Computed values

Crystal & Symmetry & Method & Remark & Result & observed \\
\hline
Ca2FeCrO5 & Ima2 & r²SCAN+U & - & calculated smallest valence-to-conduction band separation at the same k-point 1.72 eV & - \\
Lu4BiO4Br & Imma & DFT-HSE06 & - & calculated smallest valence-to-conduction band separation at the same k-point 1.68 eV & - \\
RbGeBrCl2 & Pna21 & DFT-HSE06 & - & calculated smallest valence-to-conduction band separation at the same k-point 3.89 eV & - \\
K2TiF6 & Fm-3m & DFT-HSE06 & - & calculated smallest valence-to-conduction band separation at the same k-point 7.29 eV & - \\
wurtzite-stannite Cu2ZnGeS4 & - & DFT-HSE06 & - & calculated smallest valence-to-conduction band separation at the same k-point 1.82 eV & smallest direct gap = 2.38 eV (300 K, electrolyte electroreflectance) \\
PdSCl2 & P-1 & DFT-HSE06 & - & calculated smallest valence-to-conduction band separation at the same k-point 2.61 eV & - \\
Pb2BiO2I3 & P4mm & DFT-HSE06 & - & calculated smallest valence-to-conduction band separation at the same k-point 2.00 eV & - \\
MgCd2WO6 & R3 & r²SCANh & - & calculated smallest valence-to-conduction band separation at the same k-point 4.28 eV; crystallographic density D_x 7.28 g/cm³; E_hull (compound itself excluded from the hull) 20 meV/atom & - \\
NaLiBi2O6 & R3 & DFT-HSE06 & - & calculated smallest valence-to-conduction band separation at the same k-point 1.69 eV & - \\
CsIF6 & Fm-3m & DFT-PBE & - & calculated smallest valence-to-conduction band separation at the same k-point 4.22 eV & - \\
HgGa4As4Se & R3m & DFT-HSE06 & - & calculated smallest valence-to-conduction band separation at the same k-point 0.99 eV & - \\
TlLaSe4 & P4/nbm & DFT-HSE06 & - & calculated smallest valence-to-conduction band separation at the same k-point 2.06 eV & - \\
LuOF & F-43m & DFT-HSE06 & - & calculated smallest valence-to-conduction band separation at the same k-point 7.53 eV & - \\
Tb4N2Se3 & C2/m & DFT-r2SCAN & 4f levels left out & calculated smallest valence-to-conduction band separation at the same k-point 1.73 eV & - \\
LiZn(CO3)(OH) & Pmn21 & DFT-HSE06 & - & calculated smallest valence-to-conduction band separation at the same k-point 5.82 eV; crystallographic density D_x 2.93 g/cm³; E_hull (compound itself excluded from the hull) -16 meV/atom & - \\
Mg2OTe & Pna21 & DFT-PBE & - & calculated smallest valence-to-conduction band separation at the same k-point 1.90 eV & - \\
PbMn2O4 & P21/m & r²SCAN+U+rVV10 & - & calculated smallest valence-to-conduction band separation at the same k-point 1.50 eV & - \\
ZnBe2S3 & Imm2 & DFT-r2SCAN & - & calculated smallest valence-to-conduction band separation at the same k-point 3.54 eV & - \\
K2PdCl4 & P4/mmm & DFT-HSE06 & - & calculated smallest valence-to-conduction band separation at the same k-point 3.17 eV & optical gap = 1.83 eV (single crystal, 8 K, optical absorption) \\
CuAlSi2N4 & I-4 & HSEsol & - & calculated smallest valence-to-conduction band separation at the same k-point 4.14 eV; crystallographic density D_x 4.36 g/cm³; E_hull (compound itself excluded from the hull) 51 meV/atom & - \\
LiAgF3 & P21/c & DFT-r2SCAN & - & calculated smallest valence-to-conduction band separation at the same k-point 0.86 eV & - \\
TlInSiS4 & I222 & DFT-HSE06 & - & calculated smallest valence-to-conduction band separation at the same k-point 3.47 eV; calculated E_g (with SOC) 3.25 eV & - \\
CsK2Sb & Fm-3m & DFT-HSE06 & - & calculated smallest valence-to-conduction band separation at the same k-point 1.61 eV & band gap = 1.0 eV (cubic, p-type photocathode) \\
LiSrF3 & R-3c & PBE0 & - & calculated smallest valence-to-conduction band separation at the same k-point 10.47 eV; crystallographic density D_x 4.33 g/cm³; E_hull (compound itself excluded from the hull) 58 meV/atom & - \\
Nd2MgSnO6 & P21/c & DFT-r2SCAN & 4f levels left out & calculated smallest valence-to-conduction band separation at the same k-point 5.00 eV & - \\
CsFe2Cl7 & P21 & DFT-PBE & - & calculated smallest valence-to-conduction band separation at the same k-point 1.47 eV & - \\
OsBeSi & P4/nmm & DFT-r2SCAN & - & calculated smallest valence-to-conduction band separation at the same k-point 0.54 eV & - \\
KCoPt3O8 & R-3m & DFT-r2SCAN & - & calculated smallest valence-to-conduction band separation at the same k-point 2.04 eV & - \\
AgYO2 & R-3m & DFT-PBE & - & calculated smallest valence-to-conduction band separation at the same k-point 3.18 eV & - \\
AuInCl4 & C2/c & DFT-HSE06 & - & calculated smallest valence-to-conduction band separation at the same k-point 2.88 eV & - \\
MgHgO2 & P63/mmc & DFT-HSE06 & - & calculated smallest valence-to-conduction band separation at the same k-point 3.53 eV; crystallographic density D_x 7.94 g/cm³; E_hull (compound itself excluded from the hull) 16 meV/atom & - \\
HgB2S4 & I-4 & DFT-HSE06 & - & calculated smallest valence-to-conduction band separation at the same k-point 3.12 eV & - \\